First-principles data

[r²SCAN+rVV10] TlAuS (thallium gold sulfide) [#74]: volume = 27.6 Å³/atom
[r²SCAN+rVV10] CsPbClF2 [P4mm]: volume = 27.1 Å³/atom
[GFN1-xTB (tight binding)] 6H-SiC [#186], uniaxial strain ε = +1.5% along [0001]: volume = 11.4 Å³/atom [experimental value: unstrained SiC (6-layer polytype, P63mc): volume = 10.36 Å³/atom (diffraction)]
[DFT (r2SCAN)] K3VO4 (potassium vanadium oxide) [#121]: volume = 20.1 Å³/atom [experimental value: volume = 17.82 Å³/atom (diffraction)]
[DFT (r2SCAN)] L12 YPt3 [#221]: volume = 17.2 Å³/atom [experimental value: volume = 16.93 Å³/atom (diffraction)]
[DFT (r2SCAN)] intermetallic GdMg4Au4 [#139]: volume = 19.2 Å³/atom
[DFT (r2SCAN)] Hf3Zr3CoIn2 [P-62m]: volume = 21.2 Å³/atom
[DFT (PBEsol)] Al [Fm-3m], -0.75% biaxial strain in the (001) plane (remark: doubtful: the k-mesh, or the interpolation on it, may be too coarse): volume = 16.0 Å³/atom [experimental value: unstrained Al (Fm-3m): volume = 16.41 Å³/atom (diffraction)]
[PBE0] KPF6 [F-43m]: volume = 17.4 Å³/atom [experimental value: KPF6 (Pa-3): volume = 14.32 Å³/atom (diffraction)]
[DFT (PBE)] CrSO3 [Pnma]: volume = 13.2 Å³/atom
[r²SCAN+rVV10] CsScGeCl6 [#216]: volume = 29.9 Å³/atom
[r²SCAN+rVV10] PbPtF6 (lead platinum fluoride) [#148]: volume = 12.8 Å³/atom